First-principles data

* LiH2PO4·H2O (space group P1): r2SCAN+D4 theoretical band gap 5.47 eV
* Ba4SeO3 (space group Pm-3m): GGA-PBEsol mean electronic relative permittivity 4.860, long-wavelength refractive index (mean over directions) 2.205, birefringence (extraordinary less ordinary index) 0.000
* cubic PbF2, under 10 GPa: GGA-PBEsol (remark: without LO-TO splitting) highest zone-center phonon frequency 296 cm-1; vs measured: PbF2 (Fm-3m) at ambient pressure: highest zone-centre phonon 257 cm⁻¹ (300 K, Raman scattering)
* InGaAlN3 (space group P3m1), -0.8% (0001) biaxial strain: GGA-PBEsol volume 12.2 Å³/atom
* TbNi2Sn2 (space group P2_1/m): GGA-PBE shear modulus 23.8 GPa, Young's modulus 66 GPa
* Rb5TlO4 (space group Cmc2_1): r²SCAN theoretical least direct gap 1.76 eV
* LaCu3Ni4O12 (space group Im-3): r²SCAN volume 9.4 Å³/atom
* AgRuF7 (space group C2/c): r²SCAN largest atomic moment 1.55 μB, magnetisation 0.00 T, lead of parallel spins over the best other order -13 meV per magnetic atom